B5 O12 Tm3 (space group No. 53) was studied in DFT-PBEsol, where its volume equals 9.0 Å³ per atom. Ag1 In3 Sr4 (space group No. 123) was studied in DFT-r2SCAN, where its volume equals 32.5 Å³ per atom. Ga5 Ni1 (space group No. 140) was studied in DFT-r2SCAN, where its mean phonon frequency (Ni) equals 169 cm-1 and its mean phonon frequency (Ga) equals 132 cm-1. Within DFT-r2SCAN, Ca1 Ir5 Zr4 (space group No. 123) is found to have a resistivity times mean free path along worst axis of 16.2 ×10⁻¹⁶ Ω m². Within r²SCAN+rVV10, Rb2(C6HO4Cl2)2(C6H2O4Cl2)·6H2O (space group No. 2) is found to have a mean Bader charge (Rb) of 0.91 e, a mean Bader charge (H) of 0.65 e, a mean Bader charge (C) of 0.62 e, a mean Bader charge (O) of -1.22 e and a mean Bader charge (Cl) of -0.21 e. Cu3Au-type PuPd3 was studied in DFT-PBEsol (remark: not the ground state), where its volume equals 16.9 Å³ per atom. As measured, it has a volume of 16.94 Å³/atom (diffraction). glassy Zr0.54Al0.46O1.06N0.48 was studied in r²SCAN with HSE06's shift (remark: a learned potential made the glass), where its calculated Tauc gap equals 3.732 eV and its refractive index at 633 nm equals 2.221. Al1 Li3 O5 Si1 (space group No. 33) was studied in DFT-r2SCAN, where its electron mass (along c) equals 0.51 m_e, its electron mass (along a) equals 0.54 m_e and its electron mass (along b) equals 0.59 m_e. H(i) in Ba1 Rh2 Si9 (space group No. 15) was studied in r²SCAN with HSE06 band edges, where its transition level above valence band (+1/0) equals 0.33 eV and its transition level below conduction band (+1/0) equals 0.01 eV. Within HSE06 with spin-orbit coupling where it matters, over all directions, Cd2In2O5 (space group R3m) is found to have a mean electron effective mass of 0.21 electron masses. Ag2 Cu1 Sb1 Te4 (space group No. 65) was studied in DFT-PBEsol (remark: doubtful: the cell and its end members may not have kept one structure), where its energy of mixing from Ag3SbTe4 and Cu3SbTe4 in the C2/m structure equals -4.482 meV/atom. Within DFT-r2SCAN, AgBi9Nb4W4O36 (space group Pm) is found to have a density of 8.20 g/cm³ and a cohesive energy of 5.42 eV/atom.